Computed values

DFT (r2SCAN) gives YNi4Ga (space group Cmmm) an energy of formation of -0.47 eV/atom.
DFT (r2SCAN) gives NbHfCN (space group P4/mmm) an energy of formation of -1.27 eV/atom.
r²SCAN+rVV10 gives Ca4PbO5 (space group P21/m) an energy of formation of -2.84 eV/atom.
DFT (r2SCAN) gives Ti5Ru3 (space group Im-3m) an energy of formation of -0.59 eV/atom.
DFT (r2SCAN) gives LiMgO4V (space group Cmcm) an energy of formation of -2.60 eV/atom.
DFT (r2SCAN) predicts that GeAs2 (space group Pnma) has an energy of formation of -0.02 eV/atom.
DFT (r2SCAN) predicts that AgAlCuTi (space group P4mm) has an energy of formation of -0.16 eV/atom.
r²SCAN+rVV10 predicts that Se4Ta (space group C2/m) has an energy of formation of -0.38 eV/atom.
DFT (r2SCAN) predicts that GdB3O6 (gadolinium metaborate) (space group C2/c) has an energy of formation of -2.94 eV/atom.
DFT (r2SCAN) predicts that Mo3Na2O9 (space group P4/mmm) has an energy of formation of -2.17 eV/atom.
DFT (r2SCAN) predicts that AuBeLu (space group P63/mmc) has an energy of formation of -0.56 eV/atom.
r²SCAN+rVV10 predicts that Ga2S3 (digallium trisulfide) (space group C2221) (nonmagnetic calculation) has an energy of formation of -0.80 eV/atom. Experiment gives Ga2S3 (Cc) a formation enthalpy of -516 kJ/mol (298 K, thermochemical tables).
DFT (r2SCAN) gives Na3CoF6 (sodium hexafluorocobaltate) (space group P21/c) an energy of formation of -2.72 eV/atom.
HSE06+D3 predicts that BeBr3Cs2H (space group Pnma) has an energy of formation of -1.39 eV/atom.
DFT (r2SCAN) gives GdLiO2 (space group Pnma) an energy of formation of -3.06 eV/atom.
r²SCAN+rVV10 predicts that Ni3GeTe2 (space group P63/mmc) has an energy of formation of -0.26 eV/atom.
r²SCAN+rVV10 predicts that K2SnBr6 (potassium hexabromostannate(IV)) (space group P21) has an energy of formation of -1.32 eV/atom. Measurements on K2SnBr6 (phase not stated) find a formation enthalpy of -1218 kJ/mol, or -1.4026 eV/atom (298 K).
r²SCAN+U predicts that UO2Cl2 (uranyl dichloride) (space group Pnma) has an energy of formation of -2.53 eV/atom. As measured, it has a formation enthalpy of -302.9 kcal/mol, or -2.627 eV/atom (298 K).
DFT (r2SCAN) gives Mg2Pt (space group I4/mcm) an energy of formation of -0.74 eV/atom. Measurements on it find a formation enthalpy of -0.676 eV per atom (at 298 K, by solution calorimetry).
r²SCAN+rVV10 gives Tl2PS3 (space group P-1) an energy of formation of -0.47 eV/atom.
vdW-DF3-opt2 predicts that RbRhAs (space group P4/nmm) has an energy of formation of -0.50 eV/atom.
DFT (r2SCAN) predicts that Heusler AlCu2Zr has an energy of formation of -0.39 eV/atom.
DFT (r2SCAN) predicts that In5NdRh (space group P4/mmm) has an energy of formation of -0.58 eV/atom.
DFT (PBEsol) gives AlWCO (space group P3m1) an energy of formation of -0.68 eV/atom.
vdW-DF-cx predicts that A15 SnTa3 (remark: doubtful: it includes the strain energy of another functional's geometry) has an energy of formation of -0.02 eV/atom.
DFT (r2SCAN) predicts that Mg2B2O5 (dimagnesium diborate) (space group P-1) has an energy of formation of -2.85 eV/atom.
DFT (PBE) gives Al2GaN4Sc (space group P4mm) (remark: doubtful: it includes the strain energy of another functional's geometry) an energy of formation of -0.99 eV/atom.
DFT (r2SCAN) predicts that LiPtAl2 (space group Fm-3m) has an energy of formation of -0.89 eV/atom.
r²SCAN+rVV10 gives AuLuTe2 (space group P3m1) an energy of formation of -0.86 eV/atom.
DFT (r2SCAN) gives K2O2Zn (space group Cmc21) an energy of formation of -1.38 eV/atom.
r²SCAN+rVV10 gives SiBiPo3 (space group R-3) an energy of formation of -0.07 eV/atom.
DFT (r2SCAN) predicts that Ge2Ir2K (space group I4/mmm) has an energy of formation of -0.35 eV/atom.